Computed values

* B1 sodium chloride: GGA-PBEsol average volume per atom 21.9 Å^3/atom [experimental value: volume 22.19 Å³/atom (diffraction)]
* In3GaP4 in P-43m, #215: PET-OMAD-S (machine-learned potential) average volume per atom 24.0 Å^3/atom
* Ca2PCl in R-3m: WC hole eff. mass (directional harmonic avg.) 0.697 m₀
* KMn2PS in Cmcm: r2SCAN+rVV10 calculated electronic band gap 1.15 eV
* Sr3Au2Te2 in R-3m, #166: r²SCAN calculated density 6.64 g cm⁻³, E_compound − E_competing phases 18 meV/atom, atomisation energy per atom 3.88 eV atom⁻¹, density of states at the Fermi energy 0.08 per eV per atom
* iron(II) molybdate in P2/c, #13: r2SCAN+U calculated density 5.36 g cm⁻³, E_compound − E_competing phases 5 meV/atom [experimental value: FeMoO4 (β (MnMoO4 type, monoclinic), C2/m): density 4.368 g/cm³ (X-ray density)]
* Rb2KLuBr6 in P21/c, #14: r2SCAN+rVV10 calculated density 4.19 g cm⁻³, E_compound − E_competing phases 9 meV/atom, atomisation energy per atom 3.66 eV atom⁻¹
* BYF in C2/m, #12: r2SCAN+rVV10 calculated density 5.11 g cm⁻³, E_compound − E_competing phases -2 meV/atom, atomisation energy per atom 6.12 eV atom⁻¹ [experimental value: density 4.97 g/cm³ (monoclinic, single crystal)]
* dhcp lanthanum in P63/mmc, #194: vdW-DF (remark: doubtful) average electron speed at the Fermi level 2.355 10⁵ m/s
* SiC: 4H-SiC with 4 C and 1 H added, structure c54f9f: r²SCAN E_rel (start = 0) -7.42 eV
* Zr2SnSe6 in P-31m: optB88-vdW calculated electronic band gap 0.00 eV
* Re2Os5B4 in R3m, #160: GGA-PBE magnetic moment 0.00 Bohr magnetons per atom